Task: estimate the DFT-PBE result for Sr2CuTeO6 in #87.
Answer: largest atom-resolved magnetic moment 0.60 Bohr magnetons, magnetic polarization J 0.09 T and energy change from FM to the most stable non-FM ordering 5 meV per magnetic atom
Experiment gives it an ordered moment of 0.69 μB (tetragonal double perovskite, powder, for Cu, 1.5 K, neutron diffraction).

Q: What does DFT-r2SCAN give for K2MnO2 in #72?
A: The largest atom-resolved magnetic moment is 3.79 Bohr magnetons, the magnetic polarization J is 0.00 T and the energy change from FM to the most stable non-FM ordering is -217 meV per magnetic atom.

Task: estimate the DFT-r2SCAN result for Gd3Sn2Si in #63.
Answer: largest atom-resolved magnetic moment 7.22 Bohr magnetons, magnetic polarization J 0.00 T, magnitude of the spin polarization at the Fermi level 0.0 % and energy change from FM to the most stable non-FM ordering -14 meV per magnetic atom

Task: estimate the DFT-r2SCAN result for ReCoIr4 in #38.
Answer: largest atom-resolved magnetic moment 1.82 Bohr magnetons, magnetic polarization J 0.00 T, magnitude of the spin polarization at the Fermi level 0.0 % and energy change from FM to the most stable non-FM ordering -33 meV per magnetic atom

Q: What does DFT-PBE give for Fe2TiO5 in Cmcm?
A: The largest atom-resolved magnetic moment is 3.48 Bohr magnetons, the magnetic polarization J is 0.00 T and the energy change from FM to the most stable non-FM ordering is -311 meV per magnetic atom.

Q: What does DFT-r2SCAN give for TiVO4 in Pnc2?
A: The largest atom-resolved magnetic moment is 0.81 Bohr magnetons, the magnetic polarization J is 0.20 T and the energy change from FM to the most stable non-FM ordering is 5 meV per magnetic atom.

Task: estimate the r2SCAN+U+rVV10 result for Tl2NbVBr6 in #11.
Answer: largest atom-resolved magnetic moment 2.47 Bohr magnetons and magnetic polarization J 0.00 T

Task: estimate the r2SCAN+rVV10 result for Sr2CuO2Br2 in #139.
Answer: largest atom-resolved magnetic moment 0.50 Bohr magnetons, magnetic polarization J 0.00 T and energy change from FM to the most stable non-FM ordering -79 meV per magnetic atom

Task: estimate the DFT-r2SCAN result for MgFeF6 in P42nm.
Answer: largest atom-resolved magnetic moment 3.17 Bohr magnetons, magnetic polarization J 0.00 T and energy change from FM to the most stable non-FM ordering -2 meV per magnetic atom

Task: estimate the r2SCAN+rVV10 result for Mn2Pb15Se3 in #166 (remark: the magnetic order is undecided).
Answer: largest atom-resolved magnetic moment 3.98 Bohr magnetons, magnetic polarization J 0.00 T, magnitude of the spin polarization at the Fermi level 0.0 % and energy change from FM to the most stable non-FM ordering -3 meV per magnetic atom

Q: What does DFT-PBE give for Rh2VGe in #139?
A: The largest atom-resolved magnetic moment is 0.95 Bohr magnetons, the magnetic polarization J is 0.23 T, the magnitude of the spin polarization at the Fermi level is 76 % and the energy change from FM to the most stable non-FM ordering is 11.4 meV per magnetic atom.

Q: What does DFT-r2SCAN give for Gd6NiAl2 in #71?
A: The largest atom-resolved magnetic moment is 7.36 Bohr magnetons, the magnetic polarization J is 0.00 T, the magnitude of the spin polarization at the Fermi level is 0.0 % and the energy change from FM to the most stable non-FM ordering is -21 meV per magnetic atom.

Task: estimate the r2SCAN+U result for Sr2CoTeO6 in #14.
Answer: largest atom-resolved magnetic moment 2.61 Bohr magnetons, magnetic polarization J 0.00 T and energy change from FM to the most stable non-FM ordering -13 meV per magnetic atom
In the lab, Sr2CoTeO6 (P21/c) shows an ordered moment of 2.25 μB (for Co, 4 K, neutron powder diffraction).

Q: What does DFT-PBE give for hexagonal CsNiF3 in P63/mmc?
A: The largest atom-resolved magnetic moment is 1.63 Bohr magnetons, the magnetic polarization J is 0.25 T and the energy change from FM to the most stable non-FM ordering is 0.0 meV per magnetic atom.
Measurements on it find an ordered moment of 2.26 μB (for Ni, neutron diffraction). Measurements on CsNiF3 (phase not stated) find a saturation moment per atom of 0.12 μB (4.2 K, not the form ordering near 2.7 K).

Q: What does DFT-PBE give for NiAs-type CrTe in P63/mmc?
A: The largest atom-resolved magnetic moment is 3.64 Bohr magnetons, the magnitude of the spin polarization at the Fermi level is 38 % and the energy change from FM to the most stable non-FM ordering is 14.3 meV per magnetic atom.
In experiments on it, the ordered moment is 2.45 μB (NiAs type, for Cr).

Task: estimate the DFT-PBE result for ScFe in #221.
Answer: largest atom-resolved magnetic moment 1.19 Bohr magnetons, magnetic polarization J 0.30 T, magnitude of the spin polarization at the Fermi level 80 % and energy change from FM to the most stable non-FM ordering 35 meV per magnetic atom

Task: estimate the r2SCAN+U result for Rb2VO3 in #11 (remark: the magnetic order is undecided).
Answer: largest atom-resolved magnetic moment 0.74 Bohr magnetons, magnetic polarization J 0.11 T and energy change from FM to the most stable non-FM ordering 0.0 meV per magnetic atom

Task: estimate the r2SCAN+rVV10 result for K2FeInO4 in #82.
Answer: largest atom-resolved magnetic moment 3.67 Bohr magnetons, magnetic polarization J 0.00 T and energy change from FM to the most stable non-FM ordering -4 meV per magnetic atom

Task: estimate the DFT-r2SCAN result for Ag2ZnMnO4 in #10.
Answer: largest atom-resolved magnetic moment 2.55 Bohr magnetons, magnetic polarization J 0.00 T and energy change from FM to the most stable non-FM ordering -4 meV per magnetic atom

Q: What does DFT-r2SCAN give for K3Ag2O4 in Cmcm?
A: The largest atom-resolved magnetic moment is 0.37 Bohr magnetons, the magnetic polarization J is 0.00 T and the energy change from FM to the most stable non-FM ordering is -21 meV per magnetic atom.

Q: What does DFT-PBEsol give for Mn3InC in #221?
A: The largest atom-resolved magnetic moment is 1.28 Bohr magnetons, the magnetic polarization J is 0.86 T, the magnitude of the spin polarization at the Fermi level is 38 % and the energy change from FM to the most stable non-FM ordering is 12 meV per magnetic atom.

Task: estimate the DFT-r2SCAN result for LiNiSbO4 in #74.
Answer: largest atom-resolved magnetic moment 1.64 Bohr magnetons, magnetic polarization J 0.00 T and energy change from FM to the most stable non-FM ordering -8 meV per magnetic atom

Task: estimate the r2SCAN+U result for CoNbF6 in #2.
Answer: largest atom-resolved magnetic moment 2.62 Bohr magnetons, magnetic polarization J 0.00 T and energy change from FM to the most stable non-FM ordering -2 meV per magnetic atom

Q: What does r2SCAN+U give for NiCr2GeO6 in #146?
A: The largest atom-resolved magnetic moment is 2.39 Bohr magnetons, the magnetic polarization J is 0.24 T and the energy change from FM to the most stable non-FM ordering is -41 meV per magnetic atom.

Task: estimate the DFT-r2SCAN result for LiNiRhCl6 in #146 (remark: the magnetic order is undecided).
Answer: largest atom-resolved magnetic moment 1.60 Bohr magnetons, magnetic polarization J 0.12 T and energy change from FM to the most stable non-FM ordering 0.0 meV per magnetic atom

Task: estimate the DFT-PBE result for KAu2O4 in #88.
Answer: largest atom-resolved magnetic moment 0.16 Bohr magnetons, magnetic polarization J 0.10 T, magnitude of the spin polarization at the Fermi level 97 % and energy change from FM to the most stable non-FM ordering 1 meV per magnetic atom

Q: What does r2SCAN+U give for FeGe2TaO8 in Pm?
A: The largest atom-resolved magnetic moment is 3.93 Bohr magnetons, the magnetic polarization J is 0.00 T and the energy change from FM to the most stable non-FM ordering is -12.4 meV per magnetic atom.

Task: estimate the DFT-PBE result for LuMn2Si2 in #139.
Answer: largest atom-resolved magnetic moment 1.88 Bohr magnetons, magnetic polarization J 0.00 T, magnitude of the spin polarization at the Fermi level 0.0 % and energy change from FM to the most stable non-FM ordering -12 meV per magnetic atom

Q: What does DFT-r2SCAN give for Ag3Fe(CN)6 in #162 (remark: the magnetic order is undecided)?
A: The largest atom-resolved magnetic moment is 0.85 Bohr magnetons, the magnetic polarization J is 0.00 T and the energy change from FM to the most stable non-FM ordering is 0.0 meV per magnetic atom.

Q: What does DFT-r2SCAN give for Mn3Rh4As in #166?
A: The largest atom-resolved magnetic moment is 4.00 Bohr magnetons, the magnetic polarization J is 1.46 T, the magnitude of the spin polarization at the Fermi level is 86 % and the energy change from FM to the most stable non-FM ordering is 41 meV per magnetic atom.

Task: estimate the r2SCAN+rVV10 result for BaCu2O3 in #65.
Answer: largest atom-resolved magnetic moment 0.50 Bohr magnetons, magnetic polarization J 0.00 T and energy change from FM to the most stable non-FM ordering -95 meV per magnetic atom

Task: estimate the DFT-r2SCAN result for GdCuOSe in P4/nmm.
Answer: largest atom-resolved magnetic moment 6.84 Bohr magnetons, magnetic polarization J 0.00 T and energy change from FM to the most stable non-FM ordering -4 meV per magnetic atom